DFT results

DFT-r2SCAN predicts that orthorhombic DyPdSn in Pnma has a heat of formation of -0.98 eV atom⁻¹.
rev-vdW-DF2 predicts that rock-salt ZrC in Fm-3m (+1.5% biaxial strain in the (001) plane) has a theoretical bandgap of 0.00 eV.
DFT-r2SCAN predicts that monoclinic Zn2InCr3O8 in C2 has an atomic volume of 10.9 A^3/atom.
DFT-PBE predicts that orthorhombic Hf3Nb5N8 in Fmm2 (biaxially strained by +1.5% in the (001) plane) (remark: doubtful: the average over energy may be far from the value at the Fermi level itself, and can even change the other way) has a D(E) averaged from about 0.4 eV below to about 0.4 eV above EF of 0.336 states/eV per atom.
GFN1-xTB (tight binding) gives tetragonal In2PAs in P-4m2 an atomic volume of 27.2 A^3/atom.
DFT-r2SCAN predicts that trigonal NaLa2PS2 in P-3m1 has a density of 4.15 g/cm3, an energy relative to competing phases of 3 meV/atom and an E_coh of 5.06 eV atom⁻¹.
DFT-PBEsol predicts that cubic Ti3Pt in Pm-3n (remark: without LO-TO splitting) has a highest optical phonon frequency at Γ of 313 cm^-1.
HSE06 with spin-orbit coupling gives rhombohedral KSbTe2 in R-3m an offset of the lowest direct bandgap above the fundamental bandgap (HSE06 hybrid functional with spin–orbit interaction) of 0.39 eV and an Eg(HSE06) − Eg(HSE06+SOC) of 0.18 eV.
HSEsol predicts that cubic TlI in Fm-3m has a theoretical smallest valence-to-conduction band separation at the same k-point of 2.44 eV, a density of 6.60 g/cm3 and an energy relative to competing phases of -151 meV/atom. Experimentally, TlI (Cmcm) has a band gap of 2.8 eV. Experimentally, TlI (yellow rhombic, Cmcm) has a density of 7.1 g/cm³.
r2SCAN+rVV10 gives brannerite-type MgV2O6 a lowest zone-center optical phonon frequency of 173 cm^-1, a highest Γ-point phonon frequency including LO–TO splitting of 1002 cm^-1 and an average frequency ω_avg of the polar lattice vibrations of 279 cm^-1.
DFT-r2SCAN predicts that orthorhombic KTeF7 in Cmcm has a density of 3.09 g/cm3 and an E_coh of 3.38 eV atom⁻¹.
DFT-HSE06 predicts that trigonal Ba(BF4)F in P3 has a theoretical smallest valence-to-conduction band separation at the same k-point of 9.29 eV.
DFT-PBE gives the monoclinic AlPO4(001) surface in P2_1 (slab thickness = 4.5 Å) a surface electron affinity (EA) of 2.69 eV.
r2SCAN+D3(BJ)-ATM predicts that a neutral Sn-on-Si antisite defect (site 7 of 7) in monoclinic SnSi7C6Ge2 in Pm (simulation box of 32 atoms) has a D(E) averaged from about 0.4 eV below to about 0.4 eV above EF of 0.094 states/eV per atom.
DFT-PBEsol gives Ba3TiAu4 in I-43m a density of 9.50 g/cm3 and a DOS at EF of 0.98 per eV per atom.
VASP (PBEsol with hybrid band edges) gives a crystal of GaSb grown at anion share 0.8 and a temperature of 700 °C, with zinc doping of 10^20.53 per cm³ a log₁₀(p/cm⁻³) of 20.51 and an acceptor ionization energy EA of 0.0107 eV.
DFT-r2SCAN predicts that rhombohedral Y2Si2O(P2O7)3 in R-3c (remark: without LO-TO splitting) has a highest optical phonon frequency at Γ of 1309 cm^-1.
DFT-r2SCAN gives orthorhombic Na2BN2 in Immm a largest atomic magnetic moment of 0.24 μB, a μ_0M_s of 0.00 T and an energetic preference for ferromagnetism over the lowest-lying alternative ordering of -1 meV per magnetic atom.
PBE+D3(BJ) predicts that trigonal InGaSeTe in P-3m1 (biaxially strained by -1% in the (0001) plane) has a lowest zone-centre optic mode frequency (negative when imaginary) of 17.73 cm^-1.
DFT (LDA) predicts that a nanosheet of As2Se3 (uniaxially strained by +0.8% along a shortest lattice vector) has a theoretical bandgap of 1.39 eV.
DFT-HSE06 predicts that tetragonal La2HgO2S2 in P4_2/nmc has a theoretical smallest valence-to-conduction band separation at the same k-point of 2.66 eV, a theoretical SOC-corrected band gap of 2.63 eV, a density of 6.58 g/cm3 and an energy relative to competing phases of 28 meV/atom.
r2SCAN+rVV10 gives tetragonal La2ZnAs4 in P-4m2 a density of 6.45 g/cm3, an E_coh of 4.29 eV atom⁻¹ and a DOS at EF of 0.263 per eV per atom.
DFT-PBE predicts that hexagonal LaHTe in P6_3/mmc has a density of 6.46 g/cm3, an energy relative to competing phases of -113 meV/atom and an E_coh of 4.23 eV atom⁻¹.
vdW-DF-C09 gives tetragonal TiCd in P4/nmm (biaxially strained by +3% in the (001) plane) an atomic volume of 18.5 A^3/atom. When unstrained TiCd (P4/nmm) is measured, the volume is 18.88 Å³/atom (diffraction).